r2SCAN+rVV10 predicts that BiB3O6 (C2) has a net spin moment of 0.00 μ_B/atom.

DFT-PBE predicts that Pb2RhLa (Cmcm) has a net spin moment of 0.00 μ_B/atom.

DFT-r2SCAN gives Ag2CaGe2 (I4/mmm) a r2SCAN square-wire resistivity ρ (w = 8 nm, T = 300 K) of 21.7 micro-ohm cm.

DFT-r2SCAN gives tetragonal CoSe (P4/nmm) a density ρ of 5.92 g/cc, a formation energy with respect to competing phases of 94 meV per atom, a cohesive energy of the solid of 3.84 eV per atom and a total density of states (TDOS) at EF of 0.78 per eV per atom. Experiment gives CoSe (P63/mmc) a cohesive energy of 721 kJ/mol (heats of formation). Experiment gives CoSe (hexagonal, P63/mmc) a density of 7.65 g/cm³ (298 K).

DFT-r2SCAN gives Sn2Gd (Cmcm) a density ρ of 8.15 g/cc, a formation energy with respect to competing phases of -15 meV per atom, a cohesive energy of the solid of 4.13 eV per atom and a total density of states (TDOS) at EF of 0.38 per eV per atom.

DFT-r2SCAN predicts that ZnMnSi2As4 (I-4) has a formation energy per atom of -0.25 eV per atom.

r2SCAN+rVV10 gives Ga2Na2SiS6 (Fdd2) a density ρ of 2.73 g/cc and a cohesive energy of the solid of 3.90 eV per atom. Measurements on it find a density of 2.662 g/cm³ (orthorhombic, calculated from X-ray cell).

PBE+D3(BJ) gives tetragonal PbO (-1.5% (001) biaxial strain, out-of-plane dimension fixed) a lowest zone-centre optic mode frequency (negative when imaginary) of 83.41 cm⁻¹.

anisotropic Eliashberg theory in PBEsol predicts that ordered Hf0.5Zr0.5Tc2 (F-43m) has a Tc (aniso. Eliashberg) of 17.2 K.

HSEsol predicts that ordered K1.25Na0.75S (Pm) has a computed lowest direct bandgap of 3.47 eV, a density ρ of 2.11 g/cc and a formation energy with respect to competing phases of 16 meV per atom.

DFT-PBEsol predicts that alpha-AlLiO2 has an atomic volume of 8.1 Å3/atom. Experimentally, AlLiO2 (P41212) has a volume of 10.43 Å³/atom (345 K, diffraction).

PBE+D3(BJ) predicts that a two-dimensional (2D) nanosheet of ordered GaSe0.5S0.5 (Cm) (thickness 1 layer) has a cleaving energy of 0.27 J m⁻².

rSCAN predicts that PbSnGe3SiN8 (Pm) has an electron effective mass of 0.24 mₑ.

DFT (LDA) predicts that w-BN (P63mc) has a computed energy gap of 4.91 eV. Measurements on BN (hexagonal, P63/mmc) find a band gap of 5.9 eV (direct).

r2SCAN+rVV10 gives Heusler AlTiPd2 (Fm-3m) a density ρ of 8.05 g/cc, a formation energy with respect to competing phases of -28 meV per atom, a cohesive energy of the solid of 5.16 eV per atom and a total density of states (TDOS) at EF of 0.81 per eV per atom.

DFT-PBEsol predicts that AuNa3 (Cmme) has an atomic volume of 28.2 Å3/atom.

DFT-PBEsol predicts that D022 Al3V (-1.6% axial strain in the [110] direction) has an a-axis length of 3.710 Å, a lattice parameter c of 8.268 Å, a density ρ of 3.849 g/cc, a mean nearest-neighbour distance of 2.601 Å, a shortest V nearest-neighbour distance of 2.601 Å and a distance from V to its farthest first-shell neighbor of 2.777 Å. In the lab, unstrained Al3V (I4/mmm) shows a = 3.78, c = 8.321 Å (diffraction).

rSCAN predicts that cubic perovskite CdCsF3 (Pm-3m) (biaxial ε∥ = +2%, (001) plane) (remark: doubtful) has a mh* (harmonic average over directions) of 0.964 mₑ.

r2SCAN+rVV10 predicts that CsNiTaTeSe2 (Cmcm) has a density ρ of 6.90 g/cc, a cohesive energy of the solid of 4.46 eV per atom and a total density of states (TDOS) at EF of 0.255 per eV per atom.

DFT-r2SCAN gives chalcopyrite-type SnZnSb2 an atomic volume of 31.6 Å3/atom.

DFT-r2SCAN predicts that CaMgPb2 (Fm-3m) has a total density of states (TDOS) at EF of 0.383 per eV per atom.

PBEsol+DMFT at 600 K with a fixed double counting, paramagnetic predicts that MnNiTe2 (P-3m1) (double counting: fixed, kelvin: 600) has an Eg (DMFT, paramagnetic) of 0.0 eV, a max. long-lived local moment mz (DMFT, PM phase) of 3.9 Bohr magnetons and a maximum DMFT instantaneous local moment √⟨m_z²⟩ of 3.97 Bohr magnetons.

DFT-PBEsol gives vacancy-ordered double perovskite Cs2TeI6 (biaxial ε∥ = +2.4%, (001) plane) a density ρ of 4.807 g/cc, a mean nearest-neighbour distance of 3.194 Å, a shortest Te nearest-neighbour distance of 2.929 Å, a distance from Te to its farthest first-shell neighbor of 2.940 Å and a strain perpendicular to the (001) plane of -2.720 %. In the lab, unstrained Cs2TeI6 (cubic, Fm-3m) shows a density of 4.7 g/cm³.

DFT-r2SCAN predicts that SnIn5Ni2 (Amm2) has a density ρ of 7.94 g/cc, a formation energy with respect to competing phases of 51 meV per atom, a cohesive energy of the solid of 3.17 eV per atom and a total density of states (TDOS) at EF of 0.38 per eV per atom.